With HSE06, we obtain for BeGeN2 [Pna2_1, orthorhombic] a calculated E_gap of 5.03 eV. Experiment gives BeGeN2 (Pmc21) a band gap of 4.9 eV (powder, diffuse reflectance).
With r2SCAN, we obtain for a neutral missing O atom in Sc2SnO2 [I4/mmm, tetragonal] (O-rich) a formation energy E_f of 5.32 eV.
Calculations on La2ZnAl3 [P6_3/mmc, hexagonal] with r2SCAN yield a Zn quadrupolar coupling magnitude of 3.87 MHz, a highest-frequency Zn NQR line of 1.16 MHz, a main component Vzz of the EFG tensor at Al of 1.63 ×10²¹ V/m², an EFG asymmetry parameter η at the Al site of 0.37, an Al quadrupolar coupling magnitude of 5.79 MHz and a highest-frequency Al NQR line of 1.69 MHz.
With PET-OMat-S (machine-learned potential), we obtain for CrAu5 [Cmmm, orthorhombic] an isotropic shear modulus μ (Hill approximation) of 25.93 GPa, a Hill-averaged Young's modulus of 72.60 GPa, a polycrystalline Poisson's ratio ν (Hill average) of 0.400, an isotropic aggregate VP of 3.076 km s⁻¹, an aggregate shear-wave velocity VS of 1.256 km s⁻¹ and a Debye temperature (elastic) of 163.2 K.
With r2SCAN, we obtain for Zr6C3O2N [C2/m, monoclinic] a main component Vzz of the EFG tensor at O of -0.83 ×10²¹ V/m², an EFG asymmetry parameter η at the O site of 0.28, an O quadrupolar coupling magnitude of 0.516 MHz, a highest-frequency O NQR line of 0.152 MHz, a main component Vzz of the EFG tensor at N of -0.82 ×10²¹ V/m² and an EFG asymmetry parameter η at the N site of 0.32.
With r2SCAN, we obtain for Y4PtPS2 [P2/m] an incompressibility of 86 GPa.
With r2SCAN+U and HSE06, we obtain for CaCrP2O7 [P-1, triclinic] an electronic dielectric constant of 2.83, an ε0 − ε∞ of 4.76, an index of refraction of 1.68, a Δn of 0.030, an electronic zero-frequency reflectivity R(0) of 0.065 and an αe of 11.9 Å³ per formula unit.
With r2SCAN+rVV10, we obtain for Tb2S2IBr [Pmm2, orthorhombic] (remark: 4f levels left out) a layer exfoliation energy of 12.4 meV Å⁻², a layer exfoliation energy (ΔE_exf) of 46 meV per atom, an ionization potential (IP) of the isolated layer of 6.96 eV, a single-layer electron affinity of 3.79 eV and a vertical distance between the top and bottom atoms of a layer of 6.47 Å.
Calculations on Ba2Bi2CuZnF14 [C2/c, monoclinic] with r2SCAN+U yield a magnetic polarization J of 0.038 T.
Calculations on Sn3Te4 [R-3m, rhombohedral] with r2SCAN+rVV10 yield an rms vibrational amplitude of tin in the c direction at 298 K of 0.137 Å, a 298 K rms displacement ⟨u_⊥c²⟩^(1/2) of tin atoms of 0.126 Å, an rms vibrational amplitude of tellurium in the c direction at 298 K of 0.121 Å and a 298 K rms displacement ⟨u_⊥c²⟩^(1/2) of tellurium atoms of 0.123 Å.
With r2SCAN + spin-orbit coupling, we obtain for C14H12ClNO3S [P-1, triclinic] a spin splitting of the valence band of 0.00 meV, an α (VB spin splitting) of 0.00 eV Å, a conduction-band spin splitting of 0.00 meV and a conduction-band spin-splitting constant α of 0.00 eV Å.
With r2SCAN, we obtain for LiZrPd [P4/nmm, tetragonal] a real part of the dielectric constant at a wavelength of 633 nm of 1.1 and an imaginary part of the dielectric function at 633 nm of 20.